DFT results

With r2SCAN, we obtain for In6AsO12 (R-3) an atomic volume of 11.9 Å³ per atom.
With r2SCAN, we obtain for disodium cyanamide (Na2CN2) (I4/mmm) an atomic volume of 17.2 Å³ per atom.
With r2SCAN, we obtain for NaBaMn4As4 (Cmmm) an atomic volume of 22.3 Å³ per atom.
Calculations on YScCO (P63mc) with HSE06 yield an atomic volume of 15.3 Å³ per atom.
Calculations on Cu4Ge2Se5S (P1) with HSE06 yield an atomic volume of 21.2 Å³ per atom.
With r2SCAN+D3(BJ)-ATM, we obtain for Al5GaN5As (P1) (-2.4% biaxial strain in the (001) plane) an atomic volume of 11.7 Å³ per atom.
Calculations on Ru2Ni3Pt5Pd2 (Imm2) with PBEsol yield an atomic volume of 13.6 Å³ per atom.
With PBEsol, we obtain for Y3As2Bi (P-3m1) (-1.6% biaxial strain in the (0001) plane) an atomic volume of 25.3 Å³ per atom.
When ZrCl3 (C2/m) is measured, the volume is 40.84 Å³/atom (diffraction). Calculations on zirconium trichloride (ZrCl3) (P63/mcm) with r2SCAN+rVV10 yield an atomic volume of 26.2 Å³ per atom.
With r2SCAN, we obtain for KBe2AsH2 (Cmcm) an atomic volume of 15.8 Å³ per atom.
Calculations on D03 Mg3Y with HSE06 yield an atomic volume of 24.4 Å³ per atom.
With r2SCAN, we obtain for KBiMgF6 (P-31c) an atomic volume of 17.2 Å³ per atom.